Calculated properties

Q: What does PBE0 give for the (F_O + Ti_Zr) complex in monoclinic ZrO2 [P21/c, monoclinic]?
A: The binding energy (positive if they attract) (F_O(+1) + Ti_Zr(0) → F_O–Ti_Zr(+1)) is 0.11 eV, the binding energy (positive if they attract) (F_O(+1) + Ti_Zr(-1) → F_O–Ti_Zr(0)) is 0.44 eV and the binding energy (positive if they attract) (F_O(0) + Ti_Zr(-1) → F_O–Ti_Zr(-1)) is 0.72 eV.

Task: estimate the r2SCAN+rVV10 result for the 1L-MoSSe (S side down)/NbC (100) interface.
Answer: unrelaxed work of separation 0.788 J/m², spacing 2.909 Å, work function of the contact 3.754 eV and change of vacuum level on adding the sheet 0.121 eV

Task: estimate the r2SCAN+U result for Cu3Os4O12 [C2/m, monoclinic] (remark: the magnetic order is undecided).
Answer: magnetic moment 0.00 μB per atom

Task: estimate the r²SCAN result for MgSnTeO6 [P-31c, trigonal].
Answer: electrons per atom (filled shells, Sn 5s) 0.6, band centre from the valence band top (filled shells, Sn 5s) -6.24 eV, electrons per atom (filled shells, Sn 5p) 0.9, band centre from the valence band top (filled shells, Sn 5p) -3.80 eV, electrons per atom (filled shells, Te 5s) 0.7 and band centre from the valence band top (filled shells, Te 5s) -9.28 eV

Q: What does MS0 give for TiAs [P63/mmc, hexagonal] (ε_[11-20] = +4.5%, uniaxial)?
A: The density of states within about 0.2 eV of the Fermi level is 0.458 states/eV per atom, the energy relative to the unstrained cell is 15.21 meV/atom and the uniaxial stress, positive in tension is 6.319 GPa.

Task: estimate the r²SCAN result for the 193Ir Mössbauer spectrum of SrLa8Ir4 [C2/m].
Answer: mean isomer shift against Ir metal 3.73 mm/s

As measured, Cd0.2Zn0.8Se (alloy, zincblende, F-43m) has a band gap of 2.37 eV (film, 300 K, spectroscopic ellipsometry).
Q: What does PBEsol+D3(BJ)+U give for CdZn4Se5 [I-4m2, tetragonal] (in the MgZn4Se5 lattice)?
A: The theoretical smallest direct gap is 1.232 eV.

Q: What does r²SCAN give for Li9NS3 [Pm-3m, cubic]?
A: The volume is 12.7 Å³ per atom.

Task: estimate the HSE result for Mg3Cr2Si3O12 [Ia-3d].
Answer: sizes of the largest moments within atomic spheres (Cr) 2.45 μB

Q: What does r²SCAN give for the Lu_Nb defect (7-fold site) in Nb5Te4 [I4/m, tetragonal] (1 of 15 replaced) (remark: doubtful: the cells may differ in a second way, such as a distortion that only some of them made, so their differences needn't come from the stated change)?
A: The substitution energy is -1.91 eV.

Task: estimate the r²SCAN result for TlCuTiSe3 [P21/m, monoclinic].
Answer: electron effective mass 1.50 electron masses

Q: What does HSE give for the Va_I^0 defect (next to 2 Ag) in BaAgI3 [C2/m, monoclinic] (30 atoms/cell)?
A: The theoretical widest gap near the Fermi level is 2.755 eV, the theoretical gap between filled and empty levels is 0.209 eV and the largest spin moment on one atom is 0.115 μB.

Task: estimate the r²SCAN result for Sc2RhPd5 [Pbam, orthorhombic].
Answer: states at the Fermi level per eV per atom of its element (Sc 3d) 0.40, states at the Fermi level per eV per atom of its element (Rh 4d) 1.65 and states at the Fermi level per eV per atom of its element (Pd 4d) 0.57

Q: What does r²SCAN give for AgCuVO4 [Pnma, orthorhombic]?
A: The shear modulus is 33.0 GPa, the Young's modulus is 88.8 GPa, the Poisson ratio is 0.35, the density is 5.70 g/cm³, the hydrostatic bulk modulus is 96.7 GPa and the universal anisotropy index is 0.51.

Task: estimate the r2SCAN+U result for Li9Fe3O2F14 [P-1].
Answer: field gradient Vzz (O) -3.03 ×10²¹ V/m², field gradient's asymmetry (O) 0.62, quadrupole coupling size (O) 1.88 MHz and highest NQR line (O) 0.529 MHz

Q: What does HSE give for a (110)-oriented CaLaS2 surface [P4/mmm, tetragonal] (film 11.5 angstroms in thickness) (remark: doubtful: it includes the strain energy of another functional's geometry)?
A: The surface energy is 0.55 J/m².